Calculated properties

Ba2 Cu2 O10 Pt1 Sr1 Y2 [C2/m]; r2SCAN meta-GGA; F$_{vib}$(50 K) 54 meV/atom; F$_{vib}$(100 K) 52 meV/atom; F$_{vib}$(200 K) 40 meV/atom; F$_{vib}$(298 K) 20 meV/atom; F$_{vib}$(600 K) -81 meV/atom; F$_{vib}$(1000 K) -271 meV/atom
Ge1 Se1 Y1 [I4/mmm]; r2SCAN meta-GGA; plasma frequency 5.17 eV; square root of the mean-square Fermi velocity 8.38 ×10⁵ m/s; ρλ 18.6 ×10⁻¹⁶ Ω m²; minimum plasma energy ħω_p 0.90 eV; largest intraband plasma frequency 6.30 eV; ρλ along the most favorable axis 12.7 ×10⁻¹⁶ Ω m²
As2 Ga1 Pd7 Te2 [I4/mmm]; r2SCAN meta-GGA; width of the photon-energy range with hyperbolic dispersion 0.30 eV; interband ε$_2$ averaged over 800–2500 nm 42
Ba1 Bi2 Sr2 [P-3m1]; r2SCAN+rVV10; in-plane (ab) hole effective mass 2.4 m_0; effective hole mass along the crystallographic c axis 0.27 m_0
S1 Sc2 Se2 [C2/m], conduction-band electrons; HSE06+SOC; thermoelectric power (TEP) at 600 K with doping of 1e+18 per cubic centimetre -600 μV K⁻¹; thermoelectric power (TEP) at 600 K with doping of 1e+19 per cubic centimetre -403 μV K⁻¹; thermoelectric power (TEP) at 600 K with doping of 1e+20 per cubic centimetre -212 μV K⁻¹; thermoelectric power (TEP) at 600 K with doping of 1e+21 per cubic centimetre -65 μV K⁻¹
Rb2P2S6 [Immm], holes; r2SCAN+SOC; thermoelectric power (TEP) at 600 K with doping of 1e+18 per cubic centimetre 692 μV K⁻¹; thermoelectric power (TEP) at 600 K with doping of 1e+19 per cubic centimetre 493 μV K⁻¹; thermoelectric power (TEP) at 600 K with doping of 1e+20 per cubic centimetre 296 μV K⁻¹; thermoelectric power (TEP) at 600 K with doping of 1e+21 per cubic centimetre 108 μV K⁻¹
CaSc2O4 [Cmcm], holes; HSE06+SOC; thermoelectric power (TEP) at 300 K with doping of 1e+18 per cubic centimetre 638 μV K⁻¹; thermoelectric power (TEP) at 300 K with doping of 1e+19 per cubic centimetre 440 μV K⁻¹; thermoelectric power (TEP) at 300 K with doping of 1e+20 per cubic centimetre 244 μV K⁻¹; thermoelectric power (TEP) at 300 K with doping of 1e+21 per cubic centimetre 79 μV K⁻¹
Ir3 Mg2 Pt1 Sn4 [P-4m2]; r2SCAN meta-GGA; real part of the dielectric constant at a wavelength of 633 nm -0.88; ε″(633 nm) 23
Ruddlesden-Popper Ca$_3$Ti$_2$O$_7$, (1 1 0) surface, outermost layer O (out of CaO), subsurface Ca (out of CaO) and O, from the bulk band edges; r2SCAN meta-GGA; surface electron affinity 3.24 eV
C4H7InO5 [Cmcm]; r2SCAN+rVV10; energy above the convex hull 113 meV/atom; energy of cohesion 4.61 eV/atom; calculated density 2.40 g/cc
As4 Cd1 Si2 Zn1 [I-4]; DFT-LDA; cell volume per atom 21.9 Å³/atom
double perovskite Ba$_2$MnMoO$_6$ [Fm-3m]; r2SCAN+U; maximum spin moment within an atomic sphere 4.22 μ_B; vs observed: ordered moment 4.04 μB (cubic rock-salt-ordered double perovskite, powder, for Mn, neutron diffraction)